First-principles data

orthorhombic AuPt2La4 (Fdd2, #43) was studied in DFT-r2SCAN, where its density equals 9.61 g/cm³, its energy above competing phases equals 24 meV/atom, its cohesive energy equals 5.35 eV/atom and its states at Fermi level equals 1.13 per eV per atom.
Within r²SCAN+rVV10 with independent particles and HSE06's gap, where absorption reaches 1 per μm, hexagonal VTaH2Se4 (P-6m2, #187) (gap: HSE06, wavelength: 589, thickness: 500) (remark: by direct transitions alone, 1.01 eV above the indirect gap) is found to have a photon energy at which absorption reaches 1 per μm of 2.51 eV.
α-GaAgO2 was studied in r²SCAN, harmonic, where its mean force constant of Ag by r2SCAN equals 142 N/m.
Within DFT-r2SCAN, ThPtIn (P-62m) is found to have a density of 12.88 g/cm³, an energy above competing phases of -56 meV/atom, a cohesive energy of 5.76 eV/atom and a states at Fermi level of 0.41 per eV per atom.
hexagonal AuScGe (P63mc, #186) (at 10 GPa) was studied in DFT-PBEsol, where its calculated band gap equals 0.00 eV.
trigonal Sn6In3CuAu2 (P3m1, #156) (under biaxial strain of +0.8% in the (0001) plane) was studied in DFT-PBEsol (remark: doubtful), where its energy relative to the unstrained cell equals 0.604 meV/atom.
Within r²SCAN+rVV10, from the Fermi surface, 1T'-TaTe2 is found to have a mean plasma frequency of 2.29 eV. In experiments on it, the plasma energy is 2.83 eV (in the basal plane, 300 K, ab-plane reflectance).
Within DFT-HSE06, triclinic GaBe3CuTe5 (P1, #1) is found to have a calculated least direct gap of 2.56 eV.